Computed values

When BaMg2S3 in Immm is calculated with PET-OMat-S (machine-learned potential), the volume is 23.5 Å³ per atom. When Mo2RuAl4B2 in Cmmm is calculated with r2SCAN, the volume is 12.3 Å³ per atom. We ran CHGNet 0.3.0 (machine-learned potential) on Ti3In in I4/mmm and found that its volume is 18.2 Å³ per atom. When CdSnSb2 in I-42d ((100) biaxial strain, ε = +2.4%) is calculated with HSE06, the volume is 35.6 Å³ per atom. We ran r2SCAN on Y2SSe2 in C2/m and found that its volume is 27.8 Å³ per atom. When 2H-MoSe2 in P63/mmc is calculated with r2SCAN+D4, the volume is 20.8 Å³ per atom. Experimentally, Mn2B (I4/mcm) has a volume of 9.29 Å³/atom (diffraction). When dimanganese boride in I4/mcm is calculated with AM05, the volume is 8.5 Å³ per atom. Experiment gives C2H6BaN8O4 (C2/c) a volume of 10.38 Å³/atom (298 K, diffraction). When C2H6BaN8O4 in C2/c is calculated with r2SCAN+rVV10, the volume is 9.9 Å³ per atom. We ran r2SCAN on RhIr7 in Fm-3m and found that its volume is 14.2 Å³ per atom. When Cr5W2 in I4/mmm is calculated with PBEsol, the volume is 12.6 Å³ per atom. Experimentally, BaNb7O9 (P4/mmm) has a volume of 12.86 Å³/atom (diffraction). When BaNb7O9 in P4/mmm is calculated with r2SCAN, the volume is 12.9 Å³ per atom. We ran r2SCAN on Ti8GeSb2 in C2/m and found that its volume is 17.4 Å³ per atom. We ran PET-OMAD-S (machine-learned potential) on rock-salt lutetium monobismuthide in Fm-3m (-1.5% axial strain in the [001] direction) and found that its volume is 29.6 Å³ per atom. When NiFe(PO4)2 in R3 is calculated with r2SCAN+U, the volume is 11.7 Å³ per atom. We ran LDA on NaAg2Cl3 in Immm and found that its volume is 20.9 Å³ per atom. When NiPt in Amm2 (-0.5% axial strain in the [001] direction) is calculated with MEAM (force field), the volume is 13.1 Å³ per atom. We ran PBEsol on W2MoCrN4 in P-62m and found that its volume is 9.4 Å³ per atom. We ran r2SCAN on Nb2Ru3Ge2 in R3m and found that its volume is 15.8 Å³ per atom. We ran r2SCAN on Fe6ZnInN2 in R-3m and found that its volume is 11.6 Å³ per atom. We ran r2SCAN on Lu3Zr4Pd4 in I4/mmm and found that its volume is 21.0 Å³ per atom. When SrMgAg4Zn2 in R-3m is calculated with r2SCAN, the volume is 20.4 Å³ per atom. We ran PBEsol on Zn5S4Te in I-4 and found that its volume is 20.8 Å³ per atom. Measurements on InVO4 (Cmcm) find a volume of 13.53 Å³/atom (diffraction). We ran PET-OMAD-S (machine-learned potential) on InVO4 in I41/a and found that its volume is 10.9 Å³ per atom. Experiment gives C7H9N (Fdd2) at ambient pressure a volume of 9.48 Å³/atom (120 K, diffraction). We ran r2SCAN+rVV10 on C7H9N in Fdd2 (at 1.5 GPa) and found that its volume is 8.1 Å³ per atom.